Calculated properties

NiSnSe (Pca2₁) / DFT-r2SCAN / atomic volume: 18.6 Å^3/atom
InSeCl (P3m1) / r2SCAN+rVV10 / atomic volume: 30.1 Å^3/atom
HgReF₆ (P4/m) / DFT-r2SCAN / atomic volume: 18.1 Å^3/atom
rock-salt ZrC (Fm-3m), +1.5% biaxial strain in the (001) plane / DFT (LDA) / atomic volume: 12.7 Å^3/atom; vs measured: unstrained ZrC (Fm-3m): volume = 12.98 Å³/atom (298 K, diffraction)
Fe₂O₃ (ferric oxide) (R3̄c) / SevenNet-l3i5 (machine-learned potential) (remark: not the ground state) / atomic volume: 10.6 Å^3/atom; vs measured: Fe2O3 (C2/c): volume = 10.07 Å³/atom (293 K, diffraction)
Cs₂LiAgPo₂ (Pmma) / r2SCAN+rVV10 / atomic volume: 39.1 Å^3/atom
YPd₂O₄ (I4₁/a) / DFT-r2SCAN / atomic volume: 11.8 Å^3/atom
nitratine (sodium nitrate), at 2.5 GPa / DFT-PBEsol / atomic volume: 11.5 Å^3/atom; vs measured: NaNO3 (R-3c) at ambient pressure: volume = 12.48 Å³/atom (293 K, diffraction)
YNiSb (F4̄3m), +1.5% uniaxial strain along [001] / PET-OMat-S (machine-learned potential) / atomic volume: 21.6 Å^3/atom; vs measured: unstrained YNiSb (F-43m): volume = 20.96 Å³/atom (diffraction)
pyrite titanium dioxide / DFT-r2SCAN / atomic volume: 9.6 Å^3/atom; vs measured: TiO2 (P42/mnm): volume = 10.41 Å³/atom (diffraction)
LiYTe₂ (R3̄m) / r2SCAN+rVV10 / atomic volume: 28.5 Å^3/atom
antifluorite potassium oxide / vdW-DF-cx / atomic volume: 21.5 Å^3/atom; vs measured: volume = 22.22 Å³/atom (diffraction)
TlCaBr₃ (thallium calcium bromide) (Cmcm) / DFT-PBE / atomic volume: 34.2 Å^3/atom
KMo₂Br₇ (Cmcm) / r2SCAN+rVV10 / atomic volume: 29.8 Å^3/atom
Tl2Sn2S3 (C2/c) / r2SCAN+rVV10 / atomic volume: 27.3 Å^3/atom
CaGaSiH (P3m1), +1.5% biaxial strain in the (0001) plane / MACE-MPA-0 (machine-learned potential) / atomic volume: 17.2 Å^3/atom; vs measured: unstrained CaGaSiH (P3m1): volume = 17.26 Å³/atom (diffraction)
SrMnO₃ (strontium manganite) (P6₃mc) / r2SCAN+U / atomic volume: 12.6 Å^3/atom; vs measured: SrMnO3 (P63/mmc): volume = 11.64 Å³/atom (diffraction)
cadmoselite (cadmium selenide), -1% biaxial strain in the (0001) plane / PET-OMat-S (machine-learned potential) / atomic volume: 29.5 Å^3/atom; vs measured: unstrained CdSe (P63mc): volume = 28.05 Å³/atom (diffraction)
KC₂N₂ (Immm) / HSE06+D3 / atomic volume: 13.9 Å^3/atom
RbPaCl₆ (F4̄3m) / DFT-r2SCAN / atomic volume: 35.6 Å^3/atom
WAl₂ (Cmcm) / DFT-PBE / atomic volume: 15.3 Å^3/atom
NaLi2Bi (Fm-3m) / DFT-HSE06 / atomic volume: 20.9 Å^3/atom
Tl₄WO₅ (P2₁) / DFT-r2SCAN / atomic volume: 24.8 Å^3/atom
Ca₆HgSI₆Br₆ (R3̄) / DFT-r2SCAN / atomic volume: 35.1 Å^3/atom
ordered In₀.₅Ga₀.₅N (P4̄m2), -1.2% uniaxial strain along [001] / GFN1-xTB (tight binding) / atomic volume: 14.8 Å^3/atom
OsO₂ (osmium dioxide) (P4₂/mnm) / PET-OMAD-S (machine-learned potential) / atomic volume: 10.5 Å^3/atom; vs measured: volume = 10.75 Å³/atom (diffraction)
Zr2PtGa2 (P4/mbm) / DFT-r2SCAN / atomic volume: 17.8 Å^3/atom
ordered Mg₂Sn₀.₅Si₀.₅ (P4/mmm) / PET-OMAD-S (machine-learned potential) / atomic volume: 23.2 Å^3/atom
Na2BiCuBr6 (R3) / r2SCAN+rVV10 / atomic volume: 29.5 Å^3/atom
ZrTa2N3 (C2/m), -0.75% uniaxial strain along [001] / DFT-PBE / atomic volume: 11.2 Å^3/atom
NaHg₂TaF₈ (P3̄1c) / DFT-HSE06 / atomic volume: 21.2 Å^3/atom
CsRbS (F4̄3m) / DFT-r2SCAN / atomic volume: 42.7 Å^3/atom